First-principles data

r2SCAN predicts that Ga$_2$CuIr (P4/mmm) has an atomic volume of 14 Å3/atom. PBE predicts that GaAs (under biaxial strain of +3% in the (111) plane) has an atomic volume of 25 Å3/atom. Experiment gives unstrained GaAs (F-43m) a volume of 22.59 Å³/atom (diffraction). r2SCAN+rVV10 predicts that YTl$_2$LiCl$_6$ (Fm-3m) has an atomic volume of 26 Å3/atom. PBE gives Lu$_3$O$_4$F (R-3m) an atomic volume of 14 Å3/atom. PET-OMAD-S (machine-learned potential) predicts that YScN$_2$ (R3m) has an atomic volume of 16 Å3/atom. r2SCAN+rVV10 gives HgK$_2$Cs$_2$S$_2$ (P3m1) an atomic volume of 40 Å3/atom. PBEsol predicts that H-phase AlTi$_2$C (at 5 gigapascals) has an atomic volume of 13 Å3/atom. r2SCAN predicts that Pt$_2$YKAs$_2$ (P6$_3$/mmc) (ISPIN = 1) has an atomic volume of 23 Å3/atom. PW91 predicts that ZnTe (F-43m) has an atomic volume of 29 Å3/atom. Experiment gives ZnTe (F-43m) a volume of 28.22 Å³/atom (diffraction). HSE06 predicts that CsIF$_4$ (I4/mcm) has an atomic volume of 25 Å3/atom. MACE-MPA-0 (machine-learned potential) gives TaTiGe$_2$ (P4/mmm) an atomic volume of 17 Å3/atom. r2SCAN predicts that CrB-type SrSi has an atomic volume of 28 Å3/atom. Experiment gives it a volume of 27.64 Å³/atom (diffraction). PBEsol predicts that MoW$_2$Si$_6$ (C2/m) has an atomic volume of 13 Å3/atom. PBE+D3(BJ) gives 4H-ZnS (P63mc) an atomic volume of 19 Å3/atom. As measured, it has a volume of 19.81 Å³/atom (4-layer polytype, diffraction). PBE gives Ni$_2$CeKAs$_2$ (P-3m1) an atomic volume of 22 Å3/atom. r2SCAN predicts that B2 PtSc has an atomic volume of 18 Å3/atom. In the lab, it shows a volume of 17.45 Å³/atom (diffraction). PBE gives BPSe$_4$ (I-4) an atomic volume of 24 Å3/atom. PBE gives cubic AlP an atomic volume of 21 Å3/atom. r2SCAN predicts that BiPbO$_2$Br (P4mm) has an atomic volume of 25 Å3/atom. PET-OMAD-S (machine-learned potential) gives CaCN$_2$ (R-3m) (under biaxial strain of +0.8% in the (0001) plane) an atomic volume of 14 Å3/atom. In the lab, unstrained CaCN2 (R-3m) shows a volume of 14.54 Å³/atom (diffraction). PBE predicts that VCsI$_3$ (P6$_3$/mmc) has an atomic volume of 41 Å3/atom. Measurements on it find a volume of 38.72 Å³/atom (diffraction). PBEsol gives ZnBeS$_2$ (P-4m2) an atomic volume of 17 Å3/atom. r2SCAN predicts that BiSn$_2$Sb$_3$Te$_8$ (Pm) has an atomic volume of 33 Å3/atom. r2SCAN predicts that PbRb$_2$GeBr$_6$ (P2$_1$) has an atomic volume of 37 Å3/atom.